Computed values

formula & space group & case & measured & method & remark & result \\
\hline
La2Pt3Ge & Fmmm & - & - & r2SCAN meta-GGA & - & reflectivity (450 nm) 44 %; reflectivity (550 nm) 42 %; reflectivity (633 nm) 52 %; reflectivity (650 nm) 54 % \\
ordered Zr$_3$In$_{0.5}$Ga$_{0.5}$ & No. 200 & - & - & r2SCAN meta-GGA & - & bulk modulus B$_0$ 102 GPa \\
MnNi$_5$Zn$_2$ & No. 139 & - & - & r2SCAN meta-GGA & metallic, and in good metals electrons carry most of the heat & ratio of bulk modulus to shear modulus 2.27; longitudinal sound velocity 5.64 km/s; sound velocity v$_T$ (shear mode) 2.97 km/s; mean acoustic wave velocity 3.32 km/s; θ$_D$ 439 K; lower limit of lattice thermal conductivity 1.3 W m-1 K-1 \\
In$_6$WO$_{12}$ & No. 148 & C$_\text{O}$ center, Wyckoff site 18f, x = 0.02, y = 0.18, z = 0.88 & - & r2SCAN with HSE06 band edges & further charges may be stable & number of unpaired electrons in the +4 charge state 0.00; number of unpaired electrons in the +3 charge state 1 \\
Sr$_2$YbNbO$_6$ & No. 14 & - & a = 5.79, b = 5.817 Å (295 K, neutron powder diffraction, on the paper's own axes) & r2SCAN+rVV10 & - & cell parameter a 5.772 Å; b 5.814 Å; lattice constant c 9.983 Å; interaxial angle β 125.11 ° \\
Sr5Co2N4 & P4/ncc & at 300 K & - & r2SCAN meta-GGA & - & median free path of the heat carriers 30 nm; median group velocity v$_g$ of the heat carriers 2.4 km/s; median phonon lifetime (heat-carrying modes) 9.8 ps \\
Mn$_2$(TeO$_3$)Br$_2$ & No. 11 & - & - & r2SCAN+U+rVV10 & - & electron occupation of the 3d subshell per manganese atom 5.2; barycentre of the filled part of the Mn 3d band referenced to the valence band edge E$_v$ -2.92 eV; electron occupation of the 2p subshell per oxygen atom 5.1; barycentre of the filled part of the O 2p band referenced to the valence band edge E$_v$ -3.75 eV; electron occupation of the 5s subshell per tellurium atom 1.4; barycentre of the filled part of the Te 5s band referenced to the valence band edge E$_v$ -9.01 eV \\
TlPb2InCl8 & P2/m & - & - & r2SCAN+rVV10 & - & principal component of the electric field gradient at the thallium site 8.42 ×10²¹ V/m²; EFG asymmetry parameter η at the Tl site 0.13; principal component of the electric field gradient at the lead site -10.8 ×10²¹ V/m²; EFG asymmetry parameter η at the Pb site 0.85; principal component of the electric field gradient at the indium site 2.32 ×10²¹ V/m²; EFG asymmetry parameter η at the In site 0.08 \\
cubic perovskite TlMnCl$_3$ & - & - & Curie-Weiss temperature -231 K (powder, fit above 160 K); TlMnCl3 (phase not stated): Néel temperature 113 K (neutron diffraction) & r2SCAN+U+rVV10 & - & Néel point 120 K; MFA critical temperature T$_c$ 174 K; asymptotic Curie temperature -215 K; bandwidth of spin-wave excitations 18 meV; largest spin-wave velocity 7.8 km/s \\
ZrAuSn2 & P4/nmm & - & - & r2SCAN meta-GGA & - & Fermi-level density of states 0.46 per eV per atom \\
Pb$_3$ZrTi$_2$O$_9$ & No. 99 & - & - & r2SCAN+rVV10 & doubtful: it relaxed to a cell whose proportions differ from the given one's by over 8% & atomic volume 13.2 Å3/atom \\
cubic InAs(100)/cubic PtAs$_2$(100) junction & - & - & - & r2SCAN+rVV10 & - & shortest distance across the interface 2.39 Å; interface dipole Δ 0.20 eV \\